{"formula": "CoSb (NiAs type, P63/mmc, 4 atoms per cell)", "source": "lab-measured", "unit cell volume": "68.13 Å³, or 17.03 Å³ per atom"}
{"formula": "CrCl3 (BiI3 type, R-3, hexagonal axes, 24 atoms per cell, 225 K)", "source": "lab-measured", "unit cell volume": "530 Å³, or 22.08 Å³ per atom"}
{"formula": "U2Pt2In (tetragonal U3Si2-type, P4/mbm, 10 atoms per cell, ceramic, diffraction)", "source": "lab-measured", "unit cell volume": "218.2 Å³, or 21.82 Å³ per atom"}
{"formula": "BiTe (halite, Fm-3m, Z = 4, 298 K)", "source": "lab-measured", "unit cell volume": "270.8 Å³, or 33.86 Å³ per atom"}